Calculations on a monoclinic PdAu4In(100) slab (C2/m) (8.7 Å thin film) with DFT (LDA) (remark: doubtful) yield an average DOS within approximately ±0.2 eV of the Fermi level of 0.535 states/eV per atom.

Calculations on Nowotny–Juza LiZnP with DFT (r2SCAN) yield a F_vib including zero-point energy at 50 K of 47 meV/atom, a F_vib including zero-point energy at 100 K of 46 meV/atom, a F_vib including zero-point energy at 200 K of 34 meV/atom, a F_vib including zero-point energy at 298 K of 13 meV/atom, a F_vib including zero-point energy at 600 K of -91 meV/atom and a F_vib including zero-point energy at 1000 K of -287 meV/atom.

With r2SCAN+rVV10, we obtain for monoclinic C7H5KOS (C2/c) a phonon cutoff frequency of 3190 cm^-1, a phonon band centre of 998 cm^-1, an equivalent Debye temperature for the first phonon frequency moment of 1915 K, a width of the widest forbidden frequency range between phonon bands of 1514 cm^-1, a phonon zero-point energy EZP of 185.7 meV/atom and a specific heat at constant volume at 298 K of 0.912 J/g·K.

With r2SCAN with HSE06's shift, we obtain for amorphous Zr54Al46 oxynitride with 31% N (remark: a learned potential made the glass) a theoretical optical band gap Eg from the Tauc plot of 3.732 eV and a n at 633 nm of 2.221.

Calculations on antiperovskite Nd3InN (Pm-3m) with DFT (r2SCAN) yield a Drude plasma energy ħΩ_p of 3.19 eV, a vF,rms of 5.26 ×10⁵ m/s and a product of resistivity and mean free path of 25.4 ×10⁻¹⁶ Ω m².

With DFT (r2SCAN), we obtain for tetragonal BaHgSb2 (P4/nmm) a crystal density of 7.461 g/cm^3, an avg. NN distance rNN of 3.186 Å, a unit-cell parameter a of 4.629 Å, a c lattice constant of 12.08 Å and an average nearest-neighbor distance at the 4-coordinate Hg site of 2.958 Å.

With DFT (r2SCAN), we obtain for tetragonal Mg5PdCu4 (P4/mmm) a volume-specific absorption cross-section σ_abs/V of a small sphere in H₂O (400–700 nm) of 17 μm²/μm³ and a volume-specific absorption cross-section σ_abs/V of a small sphere in H₂O (700–1350 nm) of 2.3 μm²/μm³.

With DFT (r2SCAN), we obtain for orthorhombic BaZn2 (Imma) an imaginary part of the interband dielectric function at 0.5 eV of 69, an imaginary part of the interband dielectric function at 0.75 eV of 55, an imaginary part of the interband dielectric function at 1 eV of 33, an imaginary part of the interband dielectric function at 1.25 eV of 20, an imaginary part of the interband dielectric function at 1.5 eV of 14 and an imaginary part of the interband dielectric function at 2 eV of 17.

Calculations on rhombohedral YMo6Te8 (R-3) with r2SCAN+rVV10 yield a DOS at EF of 0.55 per eV per atom.

With hybrid DFT (HSE06), we obtain for cubic KCoF3 an electronic contribution to the dielectric constant of 2.26, a refr. index of 1.50, a n_max − n_min of 0.000, a reflectivity below the band gap of 0.040 and an electronic polarisability of 4.73 Å³ per formula unit. Experiment gives KCoF3 (Pm-3m) an electronic permittivity of 2.18 (infrared reflectivity fit) and a refractive index of 1.475 (at 589 nm).

With DFT (r2SCAN), we obtain for hexagonal Mg14ZrBi (P-6m2) a L* value of 89, a redness (a*) of 0.00, a b* (CIELAB color) of -2 and a CIE 1976 a,b chroma of 2.

With r2SCAN+rVV10, we obtain for an orthorhombic CsGdSiS4(011) slab (P212121) (outermost layer half a plane of S, subsurface half a plane of Gd, S, Si, half a plane of S and S) an E − E_VBM of occupied surface states of 0.29 eV and a directionally averaged tensile surface stress of 0.1 N/m.

With DFT (r2SCAN), we obtain for ScRuAl3 (Pm-3m) an average Bader charge of Sc of 1.42 e, an average Bader charge of Ru of -4.28 e and an average Bader charge of Al of 0.95 e.

With r2SCAN+U+rVV10, we obtain for trigonal Tl3CuMn2Cl8 (P-3m1) a zz component of the Cu electric-field-gradient tensor in its principal axis system of -0.88 ×10²¹ V/m², a ηQ(Cu) of 0.02, a Cu NQCC (absolute value) of 4.70 MHz, a highest Cu NQR frequency of 2.35 MHz, a zz component of the Mn electric-field-gradient tensor in its principal axis system of -3.37 ×10²¹ V/m² and a ηQ(Mn) of 0.00.

Calculations on orthorhombic Pd2InSn (Pmmn) with DFT (r2SCAN) yield a DOS at EF of 0.46 per eV per atom.

With DFT (r2SCAN), we obtain for the hafnium-zinc pair (Hf_In–Zn_Ga) in monoclinic InGaZnO4 (P2/m) (compositionally ordered alloy) a (+1/0) donor level above the valence band of -0.09 eV.

With hybrid DFT (HSE06), we obtain for tetragonal Ti2Mo (P4/mmm) a V/N of 16.3 A^3/atom.

Calculations on Sr2Ag3Al5 (Ibam) with DFT (r2SCAN) yield a theoretical energy band gap of 0.00 eV.

Calculations on orthorhombic AgCNS (Pnnm) (+1.5% biaxial strain parallel to (001)) with r2SCAN+D3(BJ)+SOC yield a strain energy per atom of 1.084 meV/atom and an average in-plane stress (tensile positive) of 0.585 GPa.

Calculations on amorphous Si17Te56Se27 with r2SCAN+rVV10 (remark: a learned potential made the glass; its conductivities tend to be high) yield an amorphous limit of thermal conductivity (Cahill–Pohl) at 300 K of 0.23 W/(m·K), a high-temperature limit of the Cahill-Pohl minimum thermal conductivity of 0.23 W/(m·K), a longitudinal sound velocity of 2.16 km s⁻¹ and a shear wave speed of 1.16 km s⁻¹.

Calculations on an orthorhombic W2RhIr5(001) slab (Amm2) (outermost layer 2 Ir, subsurface WRh and, on the other side, outermost layer 2 Ir, subsurface WIr) with DFT (r2SCAN) yield a surface energy averaged over both terminations of 3.03 J/m2 and an isotropic part of the mean tensile surface stress of 3.5 N/m.

With r2SCAN+rVV10, we obtain for CaS(100) (Fm-3m) with a Li3NbO4(100) (I-43m) overlayer an interfacial work of separation of 0.57 J/m2, a shortest nearest-neighbour distance across the interface of 2.48 Å and an interface dipole (ID) of -0.35 eV.

With PET-MAD-S 1.6 (machine-learned potential), we obtain for sulfur-site antimony (Sb_S) (site 1 of 4) in trigonal Hf2ZrNbS8 (P-3m1) (1 out of 24) (remark: doubtful: it includes the strain energy of another functional's geometry) a ΔE_sub of 3.37 eV.

Calculations on amorphous Ga0.54In0.26Zn0.2O1.4 with r2SCAN+rVV10 (remark: a learned potential made the glass) yield a mean Born effective charge of gallium of 2.93 e, a mean Born effective charge of indium of 3.22 e, a mean Born effective charge of oxygen of -2.03 e and a mean Born effective charge of zinc of 2.12 e.